Calculated properties

[DFT (r2SCAN)] Sc4GeSiC2 (P-6m2): shear modulus = 78.9 GPa, elastic modulus (E) = 191 GPa, lateral contraction ratio ν = 0.21, density = 3.83 g/cm3, K = 110 GPa, universal anisotropy index A^U = 0.06
[DFT (r2SCAN)] ZrRhBi (P6_3mc): shear modulus = 55 GPa, elastic modulus (E) = 144 GPa
[DFT (r2SCAN)] Ti2NiIr2AuAl2 (P-4m2): shear modulus = 73.0 GPa, elastic modulus (E) = 195 GPa, lateral contraction ratio ν = 0.34, density = 11.4 g/cm3, K = 198 GPa, universal anisotropy index A^U = 0.82
[r2SCAN+U] KMoP2O7 (P2_1/c): shear modulus = 34.8 GPa, elastic modulus (E) = 85.4 GPa, lateral contraction ratio ν = 0.23, density = 3.30 g/cm3, K = 50.5 GPa, universal anisotropy index A^U = 1.7
[DFT (r2SCAN)] ScCoSb (P-62m): shear modulus = 53.0 GPa, elastic modulus (E) = 136 GPa, lateral contraction ratio ν = 0.28, density = 6.97 g/cm3, K = 104 GPa, universal anisotropy index A^U = 0.27
[DFT (r2SCAN)] Na2Mg(SO4)2·4H2O (P2_1/c): shear modulus = 22.7 GPa, elastic modulus (E) = 56.8 GPa, lateral contraction ratio ν = 0.25, density = 2.27 g/cm3, K = 37.5 GPa, universal anisotropy index A^U = 0.31; vs experimental value: density 2.23 g/cm³ (blödite), bulk modulus 36 GPa (by x-ray diffraction under pressure, on a single crystal)
[r2SCAN+U+rVV10] cesium chromium trichloride (C2/c): shear modulus = 9.4 GPa, elastic modulus (E) = 24.2 GPa, lateral contraction ratio ν = 0.29, density = 3.53 g/cm3, K = 19.3 GPa, universal anisotropy index A^U = 1.5
[DFT (r2SCAN)] La4RhZn (F-43m): shear modulus = 16.0 GPa, elastic modulus (E) = 43.2 GPa, lateral contraction ratio ν = 0.35, density = 6.89 g/cm3, K = 46.9 GPa, universal anisotropy index A^U = 0.03
[DFT (r2SCAN)] Ti3W2O12 (Pbcn): shear modulus = 31.6 GPa, elastic modulus (E) = 80.9 GPa, lateral contraction ratio ν = 0.28, density = 4.18 g/cm3, K = 56.8 GPa, universal anisotropy index A^U = 0.49
[DFT (r2SCAN)] orthorhombic Y2Mo3O12 (Pbcn): shear modulus = 16 GPa, elastic modulus (E) = 41 GPa
[r2SCAN+rVV10] Y6PtI10 (P-1): shear modulus = 14.7 GPa, elastic modulus (E) = 36.1 GPa, lateral contraction ratio ν = 0.22, density = 5.29 g/cm3, K = 21.3 GPa, universal anisotropy index A^U = 0.44
[DFT (r2SCAN)] Mn2Co2Ir2GaSi (P-4m2): shear modulus = 94.6 GPa, elastic modulus (E) = 248 GPa, lateral contraction ratio ν = 0.31, density = 11.7 g/cm3, K = 222 GPa, universal anisotropy index A^U = 0.94
[DFT (r2SCAN)] Sc5OsZn4 (R-3m): shear modulus = 53 GPa, elastic modulus (E) = 134 GPa
[DFT (r2SCAN)] Bi2MnScO6 (C2/c): shear modulus = 61 GPa, elastic modulus (E) = 152 GPa
[DFT (r2SCAN)] YCoAl2 (Cmcm): shear modulus = 52 GPa, elastic modulus (E) = 132 GPa
[DFT (r2SCAN)] Pt2SnSb3 (Pm): shear modulus = 51.2 GPa, elastic modulus (E) = 133 GPa, lateral contraction ratio ν = 0.30, density = 10.2 g/cm3, K = 109 GPa, universal anisotropy index A^U = 1.2